First-principles data

In experiments on BaBr2 (Pnma), the density is 4781 kg/m³ (297 K) and the cohesive energy is 283.2 kcal/mol (298 K).
Q: What does r2SCAN+rVV10 give for hexagonal BaBr2?
A: The density is 4.92 g/cm³, the energy above competing phases is -832 meV/atom and the cohesive energy is 4.28 eV/atom.

Task: estimate the r2SCAN, from the optical spectrum result for Mg2PdIn2 (P4mm) (wavelength: 633, thickness: 10).
Answer: plasma energy of the free electrons 6.64 eV

Task: estimate the PBE result for an InBP2(11-20) slab (R3m) (thickness t = 7.3 Å) (remark: doubtful: it includes the strain energy of another functional's geometry).
Answer: surface energy 0.0 J/m²

Task: estimate the r2SCAN+U result for MnFeO2 (C2/m).
Answer: volume 11 Å³ per atom

Task: estimate the r2SCAN result for Li3TcO5 (P-1).
Answer: density 3.89 g/cm³, energy above competing phases 36 meV/atom and cohesive energy 4.68 eV/atom

Q: What does r2SCAN+U give for K3CeF6 (Fm-3m) (remark: the magnetic order is undecided)?
A: The largest atomic moment is 0.93 μB, the magnetisation is 0.05 T and the lead of parallel spins over the best other order is 0.0 meV per magnetic atom.

Task: estimate the r2SCAN result for NaIrS (P213).
Answer: formation energy -0.4 eV per atom

Q: What does r2SCAN give for Tl2HgSnSe4 (I-42m)?
A: The magnetic moment is 0.0 μB per atom.

Task: estimate the r2SCAN+rVV10 result for Sr2GaSn (Amm2).
Answer: spin polarisation of the current, negative for the minority spin 0.0 %, root-mean-square Fermi velocity 4.29 10⁵ m/s, lowest plasma frequency of any direction 0.95 eV, resistivity times mean free path 45.7 10⁻¹⁶ Ω m², resistivity times mean free path, along the best axis 19.7 10⁻¹⁶ Ω m² and resistivity times mean free path, along the worst axis 215.7 10⁻¹⁶ Ω m²

Task: estimate the PBE result for D022 TaAl3.
Answer: density of states within about 0.2 eV of the Fermi level 0.165 states/eV per atom and mean Fermi velocity 3.448 10⁵ m/s

Q: What does r2SCAN give for La2C2Cl (C2/c)?
A: The formation energy is -1.2 eV per atom.

Experiment gives NbC (B1, Fm-3m) a cohesive energy of 1570 kJ/mol. Experiment gives NbC (face-centred cubic, Fm-3m) a density of 7.85 g/cm³ (theoretical density).
Task: estimate the r2SCAN result for cubic NbC (non-spin-polarized).
Answer: density 7.74 g/cm³, cohesive energy 7.66 eV/atom and states at Fermi level 0.35 per eV per atom

Task: estimate the r2SCAN result for ThMn2AlSi2 (Cmmm).
Answer: largest atomic moment 2.99 μB, magnetisation 0.00 T, size of the spin polarisation at Fermi level 0.0 % and lead of parallel spins over the best other order -53 meV per magnetic atom

Q: What does r2SCANh give for In3AlN4 (P3m1)?
A: The calculated band gap is 1.2 eV.

Q: What does PBE give for CrS2 (Pnnm)?
A: The density is 3.98 g/cm³, the cohesive energy is 4.00 eV/atom and the states at Fermi level is 0.05 per eV per atom.

Task: estimate the PBEsol result for Ta3NbC4 (P4/mmm) (remark: without LO-TO splitting).
Answer: highest zone-center phonon 655 cm⁻¹

Q: What does PBEsol give for TiAgGa2 (I-4m2)?
A: The elastic Debye temperature is 323.3 K.

Experiment gives PbTiO3 (P4mm) a volume of 12.62 Å³/atom (298 K, diffraction).
Task: estimate the PBEsol result for tetragonal perovskite PbTiO3.
Answer: volume 13 Å³ per atom

As measured, unstrained SiC (F-43m) has a volume of 10.35 Å³/atom (diffraction).
Task: estimate the Vashishta (force field) result for 3C-SiC (+3% uniaxial deformation along [111]).
Answer: volume 11 Å³ per atom

Q: What does PBEsol give for AgCuIn2 (P-3m1)?
A: The formation energy is 0.0 eV per atom.

Q: What does r2SCAN+D4 give for Bi2B3N3Te4 (P321)?
A: The volume is 24 Å³ per atom.

Q: What does PBEsol give for hexagonal close-packed Lu (+2% [0001] uniaxial strain, lateral dimensions fixed)?
A: The resistivity times mean free path, ρλ (in the basal plane) is 13.46 10⁻¹⁶ Ω m², the resistivity times mean free path, ρλ (along c) is 5.932 10⁻¹⁶ Ω m², the energy relative to the unstrained cell is 3.712 meV/atom and the uniaxial stress, positive in tension is 1.930 GPa.

Q: What does PBEsol give for HfNb8C8 (P-31m) (wavelength: 633, thickness: 10)?
A: The least plasma energy over polarisations is 2.51 eV, the ratio of the second-greatest to the greatest of the three principal plasma energies is 0.82, the reflectance at 633 nm is 60 %, the plasmonic quality −ε1/ε2 at 633 nm is 0.25, the lightness L* is 78 and the redness a* is 3.

Q: What does LDA give for ScPd2Ga (Fm-3m)?
A: The lowest optical phonon at the zone centre (negative if imaginary) is 101.0 cm⁻¹.

Q: What does PBE give for Li4HCl3 (Pm-3m)?
A: The transverse speed of sound in a polycrystal is 3.503 km/s and the elastic Debye temperature is 461.3 K.

Q: What does r2SCAN+rVV10 give for Li3Sc3Te2O12 (P1)?
A: The density is 4.40 g/cm³, the energy above competing phases is 24 meV/atom and the cohesive energy is 5.35 eV/atom.

Q: What does PBE give for Ti5Nb4Ga (R-3m)?
A: The density is 6.60 g/cm³, the energy above competing phases is 85 meV/atom, the cohesive energy is 5.74 eV/atom and the states at Fermi level is 1.44 per eV per atom.

Experiment gives ZnSe (F-43m) a volume of 22.55 Å³/atom (diffraction).
Task: estimate the PET-OMat-S (machine-learned potential) result for sphalerite ZnSe.
Answer: volume 24 Å³ per atom

Q: What does r2SCAN+rVV10 give for CrF6 (R-3)?
A: The formation energy is -2.2 eV per atom.

Q: What does r2SCAN give for NaCrVO6 (C2)?
A: The calculated band gap is 2.4 eV.

Experimentally, BaSe (Fm-3m) has a band gap of 3.42 eV (NaCl type, single crystal, 2 K, indirect, X conduction band to Γ valence band).
Task: estimate the B3PW91 result for rocksalt BaSe (Fm-3m).
Answer: calculated band gap 3.2 eV

Q: What does r2SCAN+U fit to orders give for CrNbF6 (I4/mmm)?
A: The mean-field Néel temperature by the fit to orders is 111 K.